Simulation summary

At the r2SCAN, from the elastic constants level, lanthanum zirconate (Fd-3m) shows a longitudinal sound speed of a polycrystal of 6.93 km/s, a shear sound speed of a polycrystal of 3.86 km/s and a Debye temperature from the elastic constants of 526 K. In the lab, it shows a longitudinal speed of sound of 6.371 km/s (polycrystal, 98.75% dense, ultrasonic reflection) and a transverse speed of sound of 3.72 km/s (polycrystal, 98.75% dense, ultrasonic reflection).